[r2SCAN] Br2ILi (P6_3/mmc): volume = 31.3 Å³/atom
[PET-MAD-S 1.6+D3(BJ) (machine-learned potential)] ordered GaSe0.25S0.75 (Cm): volume = 22.2 Å³/atom
[PBEsol] GeSc4Se3 (Fmmm): volume = 19.9 Å³/atom
[PBE0] wurtzite indium nitride: volume = 15.4 Å³/atom; vs measured: volume = 15.39 Å³/atom (diffraction)
[r2SCAN+rVV10] AuCa2P (R-3m): volume = 26.1 Å³/atom
[OFR2] CdSb2 (P-3m1): volume = 27.3 Å³/atom
[BEEF-vdW] O4PtSn (Cmmm): volume = 12.1 Å³/atom
[PBEsol] Mg3OSn (Pm-3m): volume = 16.4 Å³/atom
[PET-OMAD-S (machine-learned potential)] Ag2GeHgSe2Te2 (Fmm2): volume = 28.6 Å³/atom
[r2SCAN] OSe3Te (P1), under uniaxial strain of +3% in the [010] direction (remark: doubtful: the cells may differ in a second way, such as a distortion that only some of them made, so their differences needn't come from the stated change): volume = 26.8 Å³/atom
[r2SCAN+rVV10] B4Ca2Co4NO (Cmmm), under uniaxial strain of +2.4% in the [100] direction: volume = 10.3 Å³/atom
[r2SCAN] IrMnO4 (Cmmm): volume = 10.1 Å³/atom
[PBEsol] B2PdPt (I-4m2), P = 4.5 GPa: volume = 13.1 Å³/atom
[PBEsol] Al5Ru (P2/m): volume = 14.9 Å³/atom
[PBEsol] disilicon dinitride oxide (Cmc2_1), (100) in-plane biaxial strain of +1.6%: volume = 12.3 Å³/atom; vs measured: unstrained Si2N2O (Cmc21): volume = 11.76 Å³/atom (diffraction)
[PET-MAD-S 1.6 (machine-learned potential)] HgS2TeZn2 (P3m1): volume = 24.5 Å³/atom
[SG4] Cu2Hf (P6/mmm), (0001) in-plane biaxial strain of +1.5%: volume = 14.7 Å³/atom
[r2SCAN] Cu2F5K (C2/c): volume = 14.0 Å³/atom
[r2SCAN] ZrNbSb (I4/mmm): volume = 21.2 Å³/atom
[PBEsol] Ag3F7Ti (Cm): volume = 14.3 Å³/atom
[r2SCAN+rVV10] LiO6VW (P-1): volume = 11.4 Å³/atom
[PET-MAD-S 1.6 (machine-learned potential)] ordered Cs0.5K2.5Bi (P3m1): volume = 47.5 Å³/atom
[r2SCAN+rVV10] NiAu2In4 (R-3m): volume = 21.0 Å³/atom
[r2SCAN+rVV10] C16H23NO8 (P1): volume = 8.4 Å³/atom; vs measured: volume = 9.02 Å³/atom (100 K, diffraction)
[MACE-MPA-0 (a learned potential that was trained on PBE), at its own relaxed structure and not DFT's] B2 ruthenium aluminide: volume = 13.6 Å³/atom; vs measured: volume = 13.39 Å³/atom (diffraction)
[LDA] CsK2InCl6 (R3), -1% biaxial strain in the (0001) plane: volume = 30.7 Å³/atom
[r2SCAN+rVV10] ZrVGe (I4/mmm): volume = 17.0 Å³/atom
[r2SCAN] Sc2Se4Zr (C2/m): volume = 23.4 Å³/atom
[r2SCAN+rVV10] pentafluorophenylsilver (Cmcm): volume = 12.5 Å³/atom; vs measured: volume = 13.15 Å³/atom (173 K, diffraction)
[HSE06] Pb3S4Zn (Pmn2_1): volume = 25.6 Å³/atom
[HISS] ordered ZnCuAs0.75P0.25 (I4mm): volume = 15.2 Å³/atom
[LDA] AgV (P4/nmm): volume = 14.4 Å³/atom